Measurements on NbN (NaCl type, Fm-3m, Z = 4, 298 K) yield a cell volume V of 84.84 Å³.

Measurements on K2NaMoF6 (elpasolite, Fm-3m, 40 atoms per cell, powder diffraction) yield a cell volume V of 614.1 Å³.

By experiment, one obtains for PrOs4P12 (filled skutterudite, Im-3, 34 atoms per cell) a cell volume V of 525.8 Å³.

Measurements on YAl3(BO3)4 (R32, hexagonal axes, 60 atoms per cell, X-ray powder diffraction) yield a cell volume V of 541 Å³.

By experiment, one obtains for Zr2SnC (211 MAX phase, P63/mmc, 8 atoms per cell) a cell volume V of 142.2 Å³.

By experiment, one obtains for HoSnPt (P-62m, 9 atoms per cell, diffraction) a cell volume V of 189 Å³.

By experiment, one obtains for KBr (rock-salt, Fm-3m, 8 atoms per cell) a cell volume V of 285.5 Å³.

By experiment, one obtains for CoNb4Se8 (2x2 ordered Co-intercalated 2H-NbSe2, P63/mmc, Z = 2, 295 K, single crystal X-ray diffraction) a cell volume V of 513.5 Å³.

Measurements on NdB3O6 (C2/c, 40 atoms per cell, diffraction) yield a cell volume V of 407.2 Å³.

Measurements on ErMnNi4 (F-43m, 24 atoms per cell, polycrystal, Debye-Scherrer X-ray diffraction) yield a cell volume V of 337.2 Å³.

Measurements on PbTiO3 (tetragonal perovskite, P4mm, Z = 1, 293 K) yield a cell volume V of 63.28 Å³.

By experiment, one obtains for SrDy2Al2O7 (I4/mmm, 24 atoms per cell, X-ray diffraction) a cell volume V of 269.4 Å³.

Measurements on Cd(InTe2)2 (I-4, Z = 2, X-ray diffraction) yield a cell volume V of 477.5 Å³.

By experiment, one obtains for NaMnAs (P4/nmm, 6 atoms per cell, neutron powder diffraction) a cell volume V of 125.2 Å³.

Measurements on ThO2 (face-centred cubic, Fm-3m, Z = 4) yield a cell volume V of 175.2 Å³.

Measurements on SrBr2 (P4/n, 30 atoms per cell, diffraction) yield a cell volume V of 962.3 Å³.

Measurements on CeGa2 (AlB2 type (C32), P6/mmm, 3 atoms per cell) yield a cell volume V of 69.5 Å³.

Measurements on BiCl3 (Pna21, Z = 4, diffraction) yield a cell volume V of 441.2 Å³.

By experiment, one obtains for BaNaAlS3 (Pnma, Z = 8, 296 K, diffraction) a cell volume V of 1191 Å³.

By experiment, one obtains for Ga2Pt (Fm-3m, Z = 4, polycrystal, Guinier powder XRD) a cell volume V of 208.6 Å³.

Measurements on KH2PO4 (tetragonal, room-temperature form, I-42d, 32 atoms per cell, 298 K) yield a cell volume V of 387.4 Å³.

By experiment, one obtains for BaCu2As2 (I4/mmm, 10 atoms per cell) a cell volume V of 199.1 Å³.

Measurements on LaZn2 (Imma, 12 atoms per cell, diffraction) yield a cell volume V of 276 Å³.

By experiment, one obtains for K2SnCl6 (Fm-3m, Z = 4, diffraction) a cell volume V of 988 Å³.

Measurements on Cd(GaO2)2 (Fd-3m, Z = 8, diffraction) yield a cell volume V of 636.3 Å³.

Measurements on Na2P2H12C2NClO8 (P21/m, Z = 2, 298 K, diffraction) yield a cell volume V of 576.1 Å³.

Measurements on TbZn2 (Imma, 12 atoms per cell, diffraction) yield a cell volume V of 243.7 Å³.

Measurements on Ti2Fe (E9_2, Fd-3m, Z = 32) yield a cell volume V of 1447 Å³.

Measurements on C3HCl2 (P21/c, Z = 8, 270 K, diffraction) yield a cell volume V of 780.7 Å³.

Measurements on PbSeO3 (P21/c, 40 atoms per cell, diffraction) yield a cell volume V of 634.8 Å³.

By experiment, one obtains for CoZr (B2, Pm-3m, Z = 1) a cell volume V of 32.68 Å³.

Measurements on Si3N4 (α, P31c, 28 atoms per cell) yield a cell volume V of 292.3 Å³.